Calculated properties

Formula; Symmetry; Case; Method; Remark; Result; observed
Fe₂Ru₉Cu; P4/mmm; (001) in-plane biaxial strain of -0.75%; DFT-PBEsol; -; mean atomic volume 12.7 A^3/atom; -
ZrSiS; P4/nmm; -; r²SCANh; -; "rigidity modulus μ of the isotropic aggregate 100 GPa; aggregate Young's modulus 242 GPa; isotropic Poisson ratio ν 0.209; C11 282 GPa; C12 70.6 GPa; C13 80.1 GPa"; -
Tm6FeSb2; P-62m; -; r²SCAN+rVV10; -; "CIE L* 71; color coordinate a* 0.00; b* 3; C* 3"; -
Cu₂Ga₄As₂Se₃S; C2; -; DFT-r2SCAN; -; "ρ_calc 5.288 g/cm³; mean distance to the closest neighbouring atom 2.372 Å; cell parameter a 5.560 Å; unit-cell parameter b 16.75 Å; length of lattice vector c 5.561 Å; interaxial angle β in the conventional cell 90.25 °"; -
tetragonal CaTiO₃ perovskite; -; (001) in-plane biaxial strain of -3%; DFT-PBEsol; -; mean atomic volume 10.6 A^3/atom; unstrained CaTiO3 (I4/mcm): volume 11.76 Å³/atom (298 K, diffraction)
Cu₂HgSnTeSe₃; Cm; -; r²SCAN + SOC; The undoped crystal's own electrons and holes change the coefficient by 10 μV/K or more up to 10²⁰ per cm³ at 300 K, up to 10²⁰ at 600 K and up to 10²⁰ at 900 K, and the second set's often at heavier doping and lower temperature too. Those values, of which some even have their sign reversed, hang on the overlap, and on giving electrons and holes the same relaxation time. r2SCAN can close a real gap; "thermoelectric power of the undoped crystal at room temperature with density-of-states scattering -88 uV/K; thermoelectric power of the undoped crystal at 600 K with density-of-states scattering -80 uV/K; thermoelectric power of the undoped crystal at 900 K with density-of-states scattering -71 uV/K"; -
Hf₄Fe₃Ir; P4/mmm; -; DFT-PBEsol; -; mean atomic volume 15.5 A^3/atom; -
amorphous La53Hf47 oxide; -; -; r²SCAN+rVV10; "a learned potential made the glass; this method failed its lab check; its conductivities tend to be low"; Allen–Feldman thermal conductivity κAF at T = 600 K 0.814 W/m-K; -